Task: estimate the r2SCAN result for Sr3Rh2Sn4 in C2/m.
Answer: Re(ε) at 633 nm 0.67 and ε″(633 nm) 15

Q: What does r2SCAN give for KPdF6 in #166?
A: The bulk elastic modulus is 25 GPa.

Q: What does MACE-MPA-0 (machine-learned potential) give for PdAg3 in #139?
A: The frequency of the lowest Γ-point optical mode (negative values denote imaginary frequencies) is 107.9 cm^-1.

Q: What does WC give for Rh2CuAl in #225?
A: The density of states N(E) averaged over approximately EF ± 0.2 eV is 1.003 states/eV per atom and the average electron speed at the Fermi level is 3.416 10⁵ m/s.

Q: What does r2SCAN give for the Pt 4f core level of Ca2PtGe3 in #191 (reference: platinum, in space group 225)?
A: The binding energy relative to the Fermi level is 71.74 eV, the chemical shift of the core level is 0.67 eV, the core-level binding energy shift due to initial-state effects is -0.18 eV and the screening contribution to the core-level shift is 0.85 eV.

Task: estimate the r2SCAN+rVV10 result for Ti2Ni3As4 in P21/m.
Answer: formation energy per atom -0.63 eV/atom

Task: estimate the r2SCAN result for Co3In4 in #166.
Answer: nearest-neighbour Co–In distance 2.66 angstrom

Q: What does r2SCAN give for CaLaCuS3 in Pnma?
A: The pressure derivative of the band gap is -21.4 meV/GPa, the calculated ∂Eg/∂(ln V) is 1.49 eV, the calculated volume deformation potential of the minimum direct band gap is 1.43 eV and the bulk modulus is 69.6 GPa.

Q: What does r2SCAN+rVV10 give for amorphous boron calcium aluminum oxynitride (Ca/(B+Ca+Al) = 0.33, Al/(B+Ca+Al) = 0.29, N/(N+O) = 0.44) (remark: a learned potential made the glass)?
A: The avg. bond length is 2.011 angstrom and the ΔEf is -2.202 eV/atom.

Task: estimate the r2SCAN with HSE06 band edges result for the point defect F_O in Sr2CaWO6 in #14 (4e (0.27, 0.73, 0.45)) (remark: further charges may be stable).
Answer: full width at half maximum of the emission band at room temperature for hole capture at charge 0 0.72 eV

Q: What does r2SCAN give for La3Ni6Sb5 in #59?
A: The lanthanum 5d occupation number per atom is 2.3, the occupied La 5d band center relative to the Fermi level is -2.62 eV, the lanthanum 4f occupation number per atom is 0.2, the occupied La 4f band center relative to the Fermi level is -1.75 eV, the nickel 3d occupation number per atom is 9.0 and the occupied Ni 3d band center relative to the Fermi level is -1.64 eV.

Q: What does r2SCAN give for the Hg–Tl exchange defect in SmScHgTl in #216 (charge: 0)?
A: The formation energy of a close antisite pair is 0.11 eV.

Q: What does r2SCAN give for Mg4Rh2Ag3 in P-3m1?
A: The mean atomic volume is 16.3 Å^3/atom.

Q: What does r2SCAN+rVV10 give for La4Sb2Te in I-42d?
A: The mean Bader basin volume V_Bader of La is 25.8 Å3, the mean Bader basin volume V_Bader of Sb is 40.9 Å3 and the mean Bader basin volume V_Bader of Te is 39.5 Å3.

Task: estimate the HSEsol result for TiVGe in #139 (+0.5% [100] uniaxial strain).
Answer: density of states N(E) averaged over approximately EF ± 0.2 eV 0.397 states/eV per atom, E_strained − E_unstrained 0.017 meV/atom and uniaxial stress (+ tensile, − compressive) -0.079 GPa

Q: What does r2SCAN give for C5H5BrClN in Pca21 (at 1.5 GPa)?
A: The conduction-band effective mass is 2.77 m_e.

Q: What does HSE06 + SOC give for p-type carriers in CaScO(BO3) in #62?
A: The Seebeck coefficient S at T = 900 K and doping concentration 1e+18 cm⁻³ is 779 uV/K, the Seebeck coefficient S at T = 900 K and doping concentration 1e+19 cm⁻³ is 581 uV/K, the Seebeck coefficient S at T = 900 K and doping concentration 1e+20 cm⁻³ is 384 uV/K and the Seebeck coefficient S at T = 900 K and doping concentration 1e+21 cm⁻³ is 193 uV/K.

Task: estimate the r2SCAN result for Ir3Co4Ru in #8 (remark: doubtful).
Answer: formation energy per atom 0.10 eV/atom

Task: estimate the r2SCAN result for FePt4Ag in #123.
Answer: formation energy per atom -0.15 eV/atom

Task: estimate the HSE06 result for NiAs-type IrSn.
Answer: mean atomic volume 19.2 Å^3/atom
Experimentally, it has a volume of 19.05 Å³/atom (diffraction).

Q: What does r2SCAN give for LaTaN3 in P21/c?
A: The effective mass of electrons along the crystallographic b axis is 0.41 m_e, the me* (3° from a*) is 1.2 m_e and the electron effective mass along a direction 3° from [001] is 12 m_e.

Task: estimate the r2SCAN result for GaZr3N5 in #8 (remark: the magnetic order is undecided).
Answer: maximum on-site magnetic moment 0.12 Bohr magnetons, magnetization 0.00 T and absolute spin polarisation at the Fermi level 27 %

Task: estimate the HSE06 result for the (001) surface of BaSr2Pd in #63 (5.2 Å thin film).
Answer: electron work function 2.33 eV

Task: estimate the HSE06 + SOC result for the interface of In0.875Ga0.125As0.4375P0.5625 with In0.875Ga0.125P on a (001) InP substrate.
Answer: CBO (In0.875Ga0.125P relative to In0.875Ga0.125As0.4375P0.5625) 0.200 eV, VBO (In0.875Ga0.125As0.4375P0.5625 relative to In0.875Ga0.125P) 0.207 eV, calculated bandgap of In0.875Ga0.125As0.4375P0.5625 0.939 eV and calculated bandgap of In0.875Ga0.125P 1.35 eV